First-principles data

amorphous 80SiO2–20TiO2 (mol%) by r²SCAN+rVV10 (remark: a learned potential made the glass) -> dens. 2.435 g/cc, Young modulus 63.562 GPa, average cation coordination number 4.074, average bond length 1.665 Å, E_form -3.019 eV per atom
AlAuTi in P63/mmc, #194 by DFT-r2SCAN -> mean-field ordering temperature 192 K, θCW 97 K, magnon bandwidth W 211 meV
IrAg2BaF8 in P2/m, #10, +4.5% biaxial strain in the (100) plane by DFT-PBEsol -> average volume per atom 16 A^3/atom
H3OPF6 in P-1, #2 by r²SCAN+rVV10 -> effective mass of electrons at an angle of 18° to [11−1] 0.56 m_e, effective mass of electrons at an angle of 13° to [011] 0.59 m_e, effective mass of electrons at an angle of 32° to [1−10] 0.64 m_e
CuSbAsO6 in C2/c, #15 by r²SCAN shifted to the HSE06 gap -> direct absorption onset at α = 1 μm⁻¹ 3.73 eV, calculated absorption threshold measured from the band-gap energy 0.12 eV, direct absorption onset at α = 10 μm⁻¹ 4.35 eV, 589 nm absorption coefficient due to k-conserving transitions 0.00 per μm, limiting efficiency of a 0.5-micrometre-thick solar cell based on the direct absorption spectrum 0.5 %
AlCuNiZr in F-43m, #216 by DFT-r2SCAN -> average Bader volume of Zr 13.3 Å^3, average Bader volume of Ni 17.7 Å^3, average Bader volume of Cu 16.3 Å^3, average Bader volume of Al 10.5 Å^3
Mg2Sc in C2/m, #12 by DFT-r2SCAN -> magnetization M 0.0 μB per atom
ErSI in Pmmn, #59 by r²SCAN+rVV10 -> minimum Er–S interatomic distance 2.68 Å, minimum Er–I interatomic distance 3.00 Å
Fe4TaHf in F-43m, #216 by DFT-r2SCAN -> volume dependence of the magnetic moment, ∂ln m/∂ln V 1.27, bulk modulus of elasticity 178 GPa
(010) BaRe2O8·H2O surface in P-1, #2, terminated by half a layer of O2H4 over O, from the bulk band edges by DFT-r2SCAN -> surface ionisation energy 8.2 eV
C18H17NO in P-1 by r²SCAN+rVV10 -> stiffness matrix element C11 20.2 GPa, stiffness matrix element C12 10.7 GPa, stiffness matrix element C13 5.3 GPa, stiffness matrix element C22 32.0 GPa, stiffness matrix element C23 9.7 GPa, stiffness matrix element C33 19.9 GPa
C2HgN2S2 in C2/m, #12, at 1 GPa by optPBE-vdW -> average volume per atom 19 A^3/atom; vs experiment: C2HgN2S2 (C2/m) at ambient pressure: volume = 20.12 Å³/atom (diffraction)
Ga4B6O15 in R3 by DFT-r2SCAN -> αe 1.95, Eb (electron polaron) 170 meV, e⁻ polaron eff. mass 0.77 m_e, Fröhlich polaron coupling constant for holes 5.22, hole-polaron binding energy Eb 474 meV, mean LO phonon frequency ωLO 85 meV
Zn2La in P63/mmc, #194 by DFT-r2SCAN -> abs. cross section per particle volume (small sphere in water, 400–700 nm) 15 μm²/μm³, abs. cross section per particle volume (small sphere in water, 700–1350 nm) 3.3 μm²/μm³
CaBe2Ge2-type Pt2LaGe2 by DFT-r2SCAN -> total DOS at the Fermi energy calculated with SOC 0.52 per eV per atom
NiSrCl6 in R-3, #148 by LDA+U -> average volume per atom 22 A^3/atom
Ba4Po3O10 in I4/mmm, #139 by DFT-r2SCAN -> total DOS at the Fermi energy calculated with SOC 0.001 per eV per atom
MgHg3Se4 in P-43m, electrons by HSE06 + SOC -> thermoelectric power (TEP) at 900 K with doping of 1e+18 per cubic centimetre -293 μV K⁻¹, thermoelectric power (TEP) at 900 K with doping of 1e+19 per cubic centimetre -146 μV K⁻¹
Cr4CoCuS8 in F-43m, #216 by r²SCAN + SOC -> spin magnetization 0.40 T
TiHgK2S4 in I-4, #82 by r²SCAN+rVV10 -> conduction-band effective mass parallel to the ab plane 0.85 m_e, electron effective mass along the c axis 0.61 m_e
Zr2Sc6O in C2/m, #12, compare: mixture by DFT-PBEsol -> V0 (PBEsol) 20.37 A^3/atom, E_f (PBEsol) -0.654 eV per atom, maximum local magnetic moment (PBEsol) 0.00 μ_B
C15 Co2Sc by LAK -> average volume per atom 15 A^3/atom; vs experiment: volume = 13.63 Å³/atom (diffraction)
ScBiO4 in Cmmm, #65, tin-on-bismuth substitution (Sn_Bi) by r²SCAN with HSE06 band edges (remark: further charges may be stable) -> number of unpaired electrons in the 0 charge state 1, number of unpaired electrons in the -1 charge state 0.00
Ag2IrLa8 in C2/m, #12 by DFT-r2SCAN -> occupation n_4d per Ag atom 9.7, band center ε_4d − EF of occupied Ag states -5.07 eV
IrGdH6 in R-3m, #166 by DFT-r2SCAN -> energy separation to the next valence band of the same spin 0.01 eV
Ga2Cu2Se3S in C2, #5 by DFT-r2SCAN -> αe 0.159, Eb (electron polaron) 5.2 meV, e⁻ polaron eff. mass 0.11 m_e, Fröhlich polaron coupling constant for holes 0.340, hole-polaron binding energy Eb 11 meV, mean LO phonon frequency ωLO 32 meV
PbCaSe2 in P4/mmm, #123 by r²SCAN+rVV10 -> E_form -1.5 eV per atom
Ti2Hf3Ge3 in P63/mcm, #193 by DFT-r2SCAN -> average volume per atom 18 A^3/atom
film of cubic PtP2(110) on orthorhombic MgGeN2(010) by r²SCAN+rVV10 with HSE06 band edges -> valence band discontinuity ΔEv (positive if higher in PtP2) 1.76 eV, conduction band discontinuity ΔEc (positive if higher in PtP2) -0.650 eV
(10-10) SnPd5 surface in R32, #155, 5.5 Å film by DFT-HSE06 -> calculated band gap 0.0 eV
TlMnCl3 in Pnma by r²SCAN+U+rVV10 -> vibrational free energy at 50 K 23 meV atom⁻¹, vibrational free energy at 100 K 17 meV atom⁻¹, vibrational free energy at 200 K -10 meV atom⁻¹, vibrational free energy at 298 K -47 meV atom⁻¹, vibrational free energy at 600 K -206 meV atom⁻¹, vibrational free energy at 1000 K -476 meV atom⁻¹
SnHf3Sr4O12 in P-1, #2, oxygen-site vacancy (V_O), site 2i at 0.43 0.51 0.75, in the growth that favours it most by r²SCAN with HSE06 band edges (remark: further charges may be stable) -> formation energy with the Fermi level at midgap 1.85 eV